First-principles data

| formula | space group | case | theory | remark | result | lab value |
|---|---|---|---|---|---|---|
| In2AlP3 | Pm | neutral P vacancy (site 6 of 6), 24-atom cell, from the pure elements | r2SCAN+D3(BJ)-ATM | - | defect formation enthalpy ΔHf 3.55 eV | - |
| Cs2MnI2Br4 | I4/mmm | - | HSE06 | - | calculated smallest direct gap 0.94 eV | - |
| BaZnZr2N4 | Cmcm | - | r2SCAN | - | slope of Eg versus pressure -11.1 meV/GPa; calculated derivative of the band gap with respect to ln V 1.81 eV; calculated V(∂Eg^dir/∂V) 1.94 eV; bulk modulus (K) 163 GPa | - |
| glassy La2Hf2O7 | - | Ti on the Hf site, arithmetic mean over sites | HSE06 | this method missed its lab check; a learned potential made the glass; only 3 of 6 sites gave a value | vertical defect level above Ev, charge state -2 to -1 3.86 eV; vertical charge transition level below the CBM, charge -2 to -1 1.52 eV | - |
| mullite-type Bi2Al4O9 | - | (010) slab, terminated by Bi (out of BiAl), with 2 O, Al (out of BiAl), O, O, Al2O, O, O, BiAl, 2 O, 2 O, BiAl and O beneath, from the bulk band edges | r2SCAN | - | surface IP 5.85 eV | - |
| aluminum orthoniobate (AlNbO4) | P2/c, no. 13 | - | PBEsol | - | Hill-averaged shear modulus GH 90.67 GPa; E_Hill 237.7 GPa; highest zone-center phonon frequency of the computed cell 828.4 cm⁻¹; Poisson's ratio (Hill) 0.311; polycrystalline longitudinal sound velocity 8.064 km/s; aggregate shear-wave velocity VS 4.225 km/s | - |
| K9Y3Si12O32F2 | P-1, no. 2 | - | r2SCAN | - | average volume per atom 15.1 Å3/atom | volume 14.94 Å³/atom (298 K, diffraction) |
| film of SrZn2As2(10-11) on Ge(100), coincidence cell 2 | - | - | r2SCAN+rVV10 | - | d_min (film–substrate) 2.47 Å; interfacial dipole shift -1.04 eV | - |